We ran PET-OMAD-S (machine-learned potential) on rock-salt ScS (Fm-3m) and found that its mean linear thermal expansion coefficient at 300 K is 10.57 10⁻⁶/K, its mean Grüneisen parameter at 300 K is 1.539, its heat capacity at constant pressure at 300 K is 45.02 J/(mol K) and its entropy at 298.15 K is 49.60 J/(mol K).
When Ge5C3 (P-43m) is calculated with PBEsol, the mean linear thermal expansion coefficient at 300 K is 5.057 10⁻⁶/K, the mean Grüneisen parameter at 300 K is 0.912, the heat capacity at constant pressure at 300 K is 154.40 J/(mol K) and the entropy at 298.15 K is 156.88 J/(mol K).
We ran PET-OMAD-S (machine-learned potential) on layered RhLiO2 and found that its mean linear thermal expansion coefficient at 300 K is 13.91 10⁻⁶/K, its mean Grüneisen parameter at 300 K is 1.388, its heat capacity at constant pressure at 300 K is 79.12 J/(mol K) and its entropy at 298.15 K is 69.24 J/(mol K).
When Pt4Lu3YSb4 (P-43m) is calculated with PBEsol, the mean linear thermal expansion coefficient at 300 K is 9.197 10⁻⁶/K, the mean Grüneisen parameter at 300 K is 1.791, the heat capacity at constant pressure at 300 K is 294.1 J/(mol K) and the entropy at 298.15 K is 477.1 J/(mol K).
When ZnMg3O4 (Pm-3m) is calculated with PBEsol, the mean linear thermal expansion coefficient at 300 K is 11.34 10⁻⁶/K, the mean Grüneisen parameter at 300 K is 1.675, the heat capacity at constant pressure at 300 K is 157.84 J/(mol K) and the entropy at 298.15 K is 129.52 J/(mol K).
We ran PBEsol on cubic diamond (C) (under 6 GPa) and found that its mean linear thermal expansion coefficient at 300 K is 0.942 10⁻⁶/K, its mean Grüneisen parameter at 300 K is 0.725, its heat capacity at constant pressure at 300 K is 6.165 J/(mol K) and its entropy at 298.15 K is 2.343 J/(mol K). Experiment gives C (diamond, Fd-3m) at ambient pressure a linear thermal expansion coefficient of 1 10⁻⁶/K (300 K, type IIa), a Grüneisen parameter of 1.1 (derived from expansion, compressibility and heat capacity), a heat capacity of 6.1 J/(mol K) (298.15 K) and a standard entropy of 2.38 J/(mol K) (298.15 K).
When rock-salt LiBr (Fm-3m) is calculated with PBEsol, the mean linear thermal expansion coefficient at 300 K is 43.37 10⁻⁶/K, the mean Grüneisen parameter at 300 K is 1.913, the heat capacity at constant pressure at 300 K is 50.60 J/(mol K) and the entropy at 298.15 K is 71.84 J/(mol K). Experimentally, it has a linear thermal expansion coefficient of 49.8 10⁻⁶/K (293 K), a Grüneisen parameter of 1.88 (NaCl structure, 298 K, thermal expansion data), a heat capacity of 11.69 cal/(mol K) (298 K) and a standard entropy of 74.27 J/(mol K) (298.15 K).
When B1 TaC (under 2 GPa) is calculated with PBEsol, the mean linear thermal expansion coefficient at 300 K is 5.127 10⁻⁶/K, the mean Grüneisen parameter at 300 K is 1.948, the heat capacity at constant pressure at 300 K is 37.10 J/(mol K) and the entropy at 298.15 K is 41.04 J/(mol K). Experimentally, TaC (Fm-3m) at ambient pressure has a linear thermal expansion coefficient of 6.46 10⁻⁶/K, a heat capacity of 8.79 cal/(mol K) (298 K) and a standard entropy of 10.11 cal/(mol K) (298 K).
We ran PET-OMAD-S (machine-learned potential) on YP (Fm-3m) and found that its mean linear thermal expansion coefficient at 300 K is 10.54 10⁻⁶/K, its mean Grüneisen parameter at 300 K is 1.691, its heat capacity at constant pressure at 300 K is 46.42 J/(mol K) and its entropy at 298.15 K is 56.36 J/(mol K).
We ran PBEsol on B2 IrAl (Pm-3m) and found that its mean linear thermal expansion coefficient at 300 K is 7.691 10⁻⁶/K, its mean Grüneisen parameter at 300 K is 2.071, its heat capacity at constant pressure at 300 K is 45.42 J/(mol K) and its entropy at 298.15 K is 54.46 J/(mol K).
When Cd4TeSe3 (P-43m) is calculated with PET-OMAD-S (machine-learned potential), the mean linear thermal expansion coefficient at 300 K is 3.941 10⁻⁶/K, the mean Grüneisen parameter at 300 K is 0.417, the heat capacity at constant pressure at 300 K is 193.52 J/(mol K) and the entropy at 298.15 K is 354.88 J/(mol K).
When Ir3Ag (Pm-3m) is calculated with PBEsol, the mean linear thermal expansion coefficient at 300 K is 9.381 10⁻⁶/K, the mean Grüneisen parameter at 300 K is 2.966, the heat capacity at constant pressure at 300 K is 102.92 J/(mol K) and the entropy at 298.15 K is 159.68 J/(mol K).
We ran PET-OMAD-S (machine-learned potential) on Ti3TaC4 (Pm-3m) and found that its mean linear thermal expansion coefficient at 300 K is 6.991 10⁻⁶/K, its mean Grüneisen parameter at 300 K is 1.898, its heat capacity at constant pressure at 300 K is 141.84 J/(mol K) and its entropy at 298.15 K is 115.84 J/(mol K).
We ran PBEsol on cubic TaKO3 and found that its mean linear thermal expansion coefficient at 300 K is 6.682 10⁻⁶/K, its mean Grüneisen parameter at 300 K is 1.550, its heat capacity at constant pressure at 300 K is 101.90 J/(mol K) and its entropy at 298.15 K is 109.55 J/(mol K). When it is measured, the linear thermal expansion coefficient is 6.8 10⁻⁶/K (single crystal), the Grüneisen parameter is 1.4 (cubic perovskite, 298 K) and the heat capacity is 100 J/(mol K) (powder, 303.15 K, differential scanning calorimetry).
We ran PET-OMAD-S (machine-learned potential) on ZrTi3N4 (Pm-3m) and found that its mean linear thermal expansion coefficient at 300 K is 7.338 10⁻⁶/K, its mean Grüneisen parameter at 300 K is 1.768, its heat capacity at constant pressure at 300 K is 152.96 J/(mol K) and its entropy at 298.15 K is 134.32 J/(mol K).
We ran PET-OMAD-S (machine-learned potential) on rock-salt RbI (Fm-3m) and found that its mean linear thermal expansion coefficient at 300 K is 43.65 10⁻⁶/K, its mean Grüneisen parameter at 300 K is 1.664, its heat capacity at constant pressure at 300 K is 52.82 J/(mol K) and its entropy at 298.15 K is 120.52 J/(mol K). Measurements on it find a linear thermal expansion coefficient of 39.2 10⁻⁶/K (283 K), a Grüneisen parameter of 1.487 (rock salt, single crystal, 295 K), a heat capacity of 51.6 J/(mol K) (283 K) and a standard entropy of 118 J/(mol K) (298.15 K, evaluated compilation).